Formation energy: theory against experiment

### NdB6 (Pm-3m)
| source | value | notes |
|---|---|---|
| experiment | -327 kJ/mol, or -0.484 eV per atom | formation enthalpy, at 298 K |
| r2SCAN0 | -0.567 eV/atom | calculated |
| BEEF-vdW | -0.473 eV/atom | calculated |
| DFT (PBE) | -0.474 eV/atom | calculated |
| hybrid DFT (HSE06) | -0.516 eV/atom | calculated |
| MACE-MPA-0 (machine-learned potential) | -0.491 eV/atom | calculated |
| DFT (LDA) | -0.477 eV/atom | calculated |
| r2SCANh | -0.553 eV/atom | calculated |
| MS2 | -0.477 eV/atom | calculated |

### OsSb2 (Pnnm)
| source | value | notes |
|---|---|---|
| experiment | -22.2 kJ/mol, or -0.0767 eV/atom | formation enthalpy, powder, high-temperature direct synthesis calorimetry |
| BLYP | 0.109 eV/atom | calculated |
| DFT (PBEsol) | -0.018 eV/atom | calculated |
| DFT (LDA) | -0.024 eV/atom | calculated |
| HSE06+D3 | -0.224 eV/atom | calculated |
| PBE0 | -0.195 eV/atom | calculated |
| hybrid DFT (HSE06) | -0.164 eV/atom | calculated |
| SCAN | -0.037 eV/atom | calculated |
| LAK | -0.033 eV/atom | calculated |

### NaBO2 (R-3c)
| source | value | notes |
|---|---|---|
| experiment | -977 kJ/mol, or -2.531 eV/atom | formation enthalpy, 298 K |
| DFT (PBEsol) | -2.29 eV/atom | calculated |
| PET-MAD (a learned potential that was trained on r2SCAN), at its own relaxed structure and not DFT's | -2.444 eV/atom | calculated |
| hybrid DFT (HSE06) | -2.336 eV/atom | calculated |
| DFT (r2SCAN) | -2.435 eV/atom | calculated |
| PBE0 | -2.34 eV/atom | calculated |
| PET-OMATPES (a learned potential that was trained on r2SCAN), at its own relaxed structure and not DFT's | -2.434 eV/atom | calculated |
| RPBE | -2.154 eV/atom | calculated |
| DFT (LDA) | -2.501 eV/atom | calculated |

### gamma-Si3N4 (Fd-3m)
| source | value | notes |
|---|---|---|
| experiment | -776 kJ/mol, or -1.149 eV/atom | formation enthalpy, powder, oxide melt drop solution calorimetry |
| r2SCAN0 | -1.188 eV/atom | calculated |
| PBE0 | -1.049 eV/atom | calculated |
| DFT (PBE) | -0.952 eV/atom | calculated |
| hybrid DFT (HSE06) | -1.048 eV/atom | calculated |
| rev-vdW-DF2 | -1.093 eV/atom | calculated |
| DFT (PBEsol) | -1.18 eV/atom | calculated |
| PET-MAD-S 1.6 (machine-learned potential) | -1.144 eV/atom | calculated |
| PET-OMat-S+D3(BJ) (machine-learned potential) | -1.192 eV/atom | calculated |

### hexagonal LiIO3
| source | value | notes |
|---|---|---|
| experiment | -120.31 kcal/mol, or -1.0434 eV/atom | formation enthalpy, 298 K |
| hybrid DFT (HSE06) | -0.874 eV/atom | calculated |
| r2SCAN+U | -1.088 eV/atom | calculated |
| DFT (LDA) | -1.225 eV/atom | calculated |
| DFT (PBEsol) | -1.084 eV/atom | calculated |
| r2SCAN, corrected for spin-orbit coupling | -0.986 eV/atom | calculated |
| revPBE | -0.79 eV/atom | calculated |
| DFT (r2SCAN) | -0.999 eV/atom | calculated |
| r2SCAN+D4 | -1.04 eV/atom | calculated |

### RbClO3 (R3m)
| source | value | notes |
|---|---|---|
| experiment | -392.4 kJ/mol, or -0.8134 eV/atom | formation enthalpy, 298 K |
| BEEF-vdW | -0.744 eV/atom | calculated |
| r2SCAN+D4 | -0.851 eV/atom | calculated |
| DFT (PBEsol) | -0.846 eV/atom | calculated |
| DFT (LDA) | -1.075 eV/atom | calculated |
| revPBE+D3 | -0.771 eV/atom | calculated |
| DFT (r2SCAN) | -0.81 eV/atom | calculated |
| PBE0 | -0.691 eV/atom | calculated |
| hybrid DFT (HSE06) | -0.686 eV/atom | calculated |

### cohenite (Fe3C)
| source | value | notes |
|---|---|---|
| experiment | 5.9 kcal/mol, or 0.064 eV/atom | formation enthalpy, cohenite |
| DFT (r2SCAN) | 0.157 eV/atom | calculated |
| DFT (PBE) | 0.049 eV/atom | calculated |
| r2SCAN0 | 0.242 eV/atom | calculated |
| PBE0 | 0.242 eV/atom | calculated |
| DFT (LDA) | 0.021 eV/atom | calculated |
| r2SCAN+D4 | 0.143 eV/atom | calculated |
| PET-OMat (a learned potential that was trained on PBE), at its own relaxed structure and not DFT's | 0.05 eV/atom | calculated |
| B3LYP | 0.281 eV/atom | calculated |

### K-struvite (KMgPO4·6H2O)
| source | value | notes |
|---|---|---|
| experiment | -3724.3 kJ/mol for KMgPO4(H2O)6, or -1.544 eV/atom | formation enthalpy, 298 K |
| experiment | -3717 kJ/mol for KMgPH12O10, or -1.541 eV per atom | formation enthalpy, at 298 K |
| r2SCAN+rVV10 | -1.556 eV/atom | calculated |
| DFT (r2SCAN) | -1.526 eV/atom | calculated |

### alpha-Li2O
| source | value | notes |
|---|---|---|
| experiment | -142.6 kcal/mol, or -2.061 eV/atom | formation enthalpy, anti-fluorite, 298 K |
| DFT (r2SCAN) | -1.982 eV/atom | calculated |
| DFT (PBEsol) | -1.869 eV/atom | calculated |
| PBE0 | -1.903 eV/atom | calculated |
| DFT (PBE) | -1.841 eV/atom | calculated |
| SCAN | -2.017 eV/atom | calculated |
| MACE-MPA-0 (a learned potential that was trained on PBE), at its own relaxed structure and not DFT's | -1.793 eV/atom | calculated |
| DFT (LDA) | -2.096 eV/atom | calculated |
| HSEsol | -1.931 eV/atom | calculated |

### tephroite (Mn2SiO4)
| source | value | notes |
|---|---|---|
| experiment | -1730.5 kJ/mol, or -2.5622 eV/atom | formation enthalpy, 298 K |
| experiment | -1725 kJ/mol, or -2.5545 eV/atom | formation enthalpy, tephroite, 298 K |
| experiment | -1727.2 kJ/mol, or -2.5573 eV/atom | formation enthalpy, olivine, 298.15 K |
| DFT (PBE) | -1.937 eV/atom | calculated |
| SCAN | -2.387 eV/atom | calculated |
| DFT (PBEsol) | -1.923 eV/atom | calculated |
| MS2 | -2.119 eV/atom | calculated |
| hybrid DFT (HSE06) | -2.402 eV/atom | calculated |
| vdW-DF2 | -2.213 eV/atom | calculated |
| DFT (LDA) | -2.026 eV/atom | calculated |
| rev-vdW-DF2 | -2.061 eV/atom | calculated |

### Bi4SnTe7 (P-3m1)
| source | value | notes |
|---|---|---|
| experiment | -255.8 kJ/mol, or -0.2209 eV/atom | formation enthalpy, 298 K, EMF |
| rev-vdW-DF2 | -0.238 eV/atom | calculated |
| vdW-DF-cx | -0.231 eV/atom | calculated |
| r2SCAN+rVV10 | -0.274 eV/atom | calculated |
| optB86b-vdW | -0.238 eV/atom | calculated |
| HSE06+D3 | -0.268 eV/atom | calculated |
| vdW-DF3-opt2 | -0.235 eV/atom | calculated |

### NaCl-type KBr
| source | value | notes |
|---|---|---|
| experiment | -393.9 kJ/mol, or -2.041 eV/atom | formation enthalpy, compiled standard enthalpy |
| experiment | -93.7 kcal/mol, or -2.03 eV/atom | formation enthalpy, NaCl type, 298 K |
| experiment | -394 kJ/mol, or -2.04 eV/atom | formation enthalpy, 298 K |
| experiment | -392.1 kJ/mol, or -2.032 eV/atom | formation enthalpy, 298 K, thermochemical tables |
| BEEF-vdW | -1.851 eV/atom | calculated |
| SCAN | -1.974 eV/atom | calculated |
| DFT (PBEsol) | -1.851 eV/atom | calculated |
| hybrid DFT (HSE06) | -1.894 eV/atom | calculated |
| rVV10 | -1.804 eV/atom | calculated |
| PBE0 | -1.908 eV/atom | calculated |
| DFT (PBE) | -1.77 eV/atom | calculated |
| DFT (r2SCAN) | -1.988 eV/atom | calculated |

### ilmenite-type ZnTiO3 (R-3)
| source | value | notes |
|---|---|---|
| experiment | -309.1 kcal/mol, or -2.681 eV/atom | formation enthalpy, 298 K |
| SevenNet-l3i5 (machine-learned potential) | -2.381 eV/atom | calculated |
| DFT (LDA) | -2.74 eV/atom | calculated |
| DFT (r2SCAN) | -2.655 eV/atom | calculated |
| hybrid DFT (HSE06) | -2.53 eV/atom | calculated |
| PBE0 | -2.547 eV/atom | calculated |
| SevenNet-0 (machine-learned potential) | -2.421 eV/atom | calculated |
| DFT (PBEsol) | -2.477 eV/atom | calculated |
| r2SCAN+U | -2.665 eV/atom | calculated |

### La2Sb (I4/mmm)
| source | value | notes |
|---|---|---|
| experiment | -293.8 kJ/mol, or -1.015 eV/atom | formation enthalpy, 300 K, direct-reaction isoperibol calorimetry |
| revTPSS | -0.969 eV/atom | calculated |
| DFT (r2SCAN) | -1.081 eV/atom | calculated |
| vdW-DF2 | -0.792 eV/atom | calculated |
| r2SCAN+rVV10 | -1.091 eV/atom | calculated |
| DFT (PBEsol) | -0.928 eV/atom | calculated |
| WC | -0.911 eV/atom | calculated |
| DFT (PBE) | -0.906 eV/atom | calculated |
| PET-OMat-S (machine-learned potential) | -0.904 eV/atom | calculated |

### VI2 (P-3m1)
| source | value | notes |
|---|---|---|
| experiment | -263.59 kJ/mol, or -0.91064 eV/atom | formation enthalpy, hexagonal, 298 K |
| PBE+D3 | -0.422 eV/atom | calculated |

### ThGa2 (I41/amd)
| source | value | notes |
|---|---|---|
| experiment | -165.3 kJ/mol, or -0.5711 eV/atom | formation enthalpy, 298.15 K, high-temperature gallium solution calorimetry |
| DFT (PBEsol) | -0.665 eV/atom | calculated |
| DFT (r2SCAN) | -0.741 eV/atom | calculated |
| r2SCAN+rVV10 | -0.749 eV/atom | calculated |
| DFT (PBE) | -0.636 eV/atom | calculated |